DFT results

AuAlGa (F-43m), 1 + 1 superlattice | r²SCAN | volume: 18.3 Å³ per atom
W5Al2C4 (R3m) | r²SCAN | volume: 12.0 Å³ per atom
CrFeBe<sub>4</sub> (P-3m1) | r²SCAN | volume: 9.0 Å³ per atom
Li4Mg3ZnAs4 (P-43m) | PET-OMAD-S (machine-learned potential) | volume: 18.8 Å³ per atom
CaPd<sub>7</sub>H<sub>2</sub> (Fm-3m) | r²SCAN | volume: 13.1 Å³ per atom
SrAg<sub>2</sub>Se<sub>2</sub> (I4/mmm) | HSEsol | volume: 22.8 Å³ per atom
B<sub>2</sub>NAs (P-4m2), -1% biaxial strain in the (100) plane | PBE+D3(BJ) | volume: 9.3 Å³ per atom
K2Tc2F11 (I4/mmm) | r²SCAN | volume: 18.0 Å³ per atom
wurtzite HgS | HSE | volume: 26.0 Å³ per atom [experimental value: HgS (F-43m): volume = 25.05 Å³/atom (diffraction)]
Zr3NbN4 (P4/mmm) | GGA-PBEsol | volume: 11.5 Å³ per atom
rock-salt CaS, at 1 GPa | DFT-LDA | volume: 21.6 Å³ per atom [experimental value: CaS (Fm-3m) at ambient pressure: volume = 23.03 Å³/atom (diffraction)]
Li<sub>2</sub>O (Fm-3m), -1% biaxial strain in the (001) plane | rigid-ion Morse (force field) | volume: 8.2 Å³ per atom [experimental value: unstrained Li2O (Fm-3m): volume = 8.18 Å³/atom (diffraction)]
CuScS<sub>2</sub> (R3m) | r²SCAN | volume: 19.8 Å³ per atom [experimental value: CuScS2 (P3m1): volume = 18.40 Å³/atom (diffraction)]
RbMnBi (P4/nmm) | r2SCAN+rVV10 | volume: 32.9 Å³ per atom
ZrMnCoNi (F-43m) | r²SCAN | volume: 14.5 Å³ per atom
wurtzite CdTe | PBEsol+D3(BJ) | volume: 33.0 Å³ per atom [experimental value: CdTe (F-43m): volume = 34.01 Å³/atom (diffraction)]
auricupride (AuCu<sub>3</sub>) | GGA-PBEsol | volume: 12.7 Å³ per atom [experimental value: volume = 13.08 Å³/atom (diffraction)]
BiSF (P2<sub>1</sub>/m) | r2SCAN+rVV10 | volume: 18.3 Å³ per atom
CaRe<sub>2</sub>Si<sub>2</sub> (I4/mmm) | r2SCAN+rVV10 | volume: 17.1 Å³ per atom
BaAlGeH (P3m1) | r²SCAN | volume: 21.5 Å³ per atom [experimental value: volume = 21.32 Å³/atom (300 K, diffraction)]
NdScNi<sub>4</sub> (F-43m) | r²SCAN | volume: 14.6 Å³ per atom
TaTiMo (I4mm) | r²SCAN | volume: 16.7 Å³ per atom
Na<sub>2</sub>Ag<sub>4</sub>SeS<sub>2</sub> (P3m1) | r²SCAN | volume: 21.6 Å³ per atom
BiPoBr (R-3m) | rev-vdW-DF2 | volume: 36.5 Å³ per atom